First-principles data

Sn2Ra3Te6 in R-3c, no. 167
functional: HSE06
formation energy per atom: -1.13 eV/atom

PdNiMgSb in P4/nmm, no. 129
functional: r2SCAN
formation energy per atom: -0.39 eV/atom

WHf5 in Cmmm, no. 65
functional: PET-MAD-S 1.6 (machine-learned potential)
formation energy per atom: 0.09 eV/atom

AuTi5 in P4/mmm, no. 123
functional: PET-OMat-S (machine-learned potential)
formation energy per atom: -0.16 eV/atom

CrZrB4 in Pbam, no. 55
functional: r2SCAN
formation energy per atom: -0.72 eV/atom

Bi2Ag4O5 in Pnna, no. 52
functional: r2SCANh
formation energy per atom: -0.65 eV/atom

Ba3Pb3Ti5GeO18 in Cm
functional: r2SCAN
formation energy per atom: -2.80 eV/atom

ReS2O9Cl in P-1, no. 2
functional: r2SCAN+rVV10
formation energy per atom: -1.32 eV/atom

La3Mg2Ga9 in Immm
functional: r2SCAN
formation energy per atom: -0.57 eV/atom

Bi2SO5 in P2/c, no. 13
functional: r2SCAN+rVV10
formation energy per atom: -1.47 eV/atom

Mg3Ir4Fe in P4/mmm, no. 123
functional: r2SCAN+rVV10
formation energy per atom: -0.26 eV/atom

Ti3HfC4 in Pm-3m, no. 221
functional: rSCAN
formation energy per atom: -1.02 eV/atom

Zn3Cd2S4Se in I-4m2, no. 119
functional: PBEsol
formation energy per atom: -0.71 eV/atom

GaAg4 in Fdd2, no. 43
functional: r2SCAN
formation energy per atom: 0.02 eV/atom

Bi2RuZr4 in I4/mcm, no. 140
functional: r2SCAN
formation energy per atom: -0.48 eV/atom

Sb2Ga3P4As in R3m, no. 160
functional: PBEsol
formation energy per atom: -0.06 eV/atom

Cu12Sb4S13 tetrahedrite
functional: r2SCAN+rVV10
formation energy per atom: -0.31 eV/atom
experiment: formation enthalpy = -929.8 kJ/mol (powder, 298 K, EMF with a Cu+ solid electrolyte)

Sr6Ca5Mg in Immm
functional: r2SCAN
formation energy per atom: 0.03 eV/atom

ScAu3O6 in P-1, no. 2
functional: r2SCAN
formation energy per atom: -1.09 eV/atom

LaC2 in C2/c, no. 15
functional: r2SCAN
formation energy per atom: -0.32 eV/atom
experiment: LaC2 (I4/mmm): formation enthalpy = -17 kcal/mol (298 K)

Mn3Zn2O8 in P4332, no. 212
functional: r2SCAN+U
formation energy per atom: -1.82 eV/atom

Ge2Bi2S2Te3 in R3m, no. 160
functional: rev-vdW-DF2
formation energy per atom: -0.20 eV/atom

C34H22N4O8 in P-1, no. 2
functional: r2SCAN+rVV10
formation energy per atom: -0.23 eV/atom

Ti3As4 in Pnma, no. 62
functional: r2SCAN
formation energy per atom: -0.77 eV/atom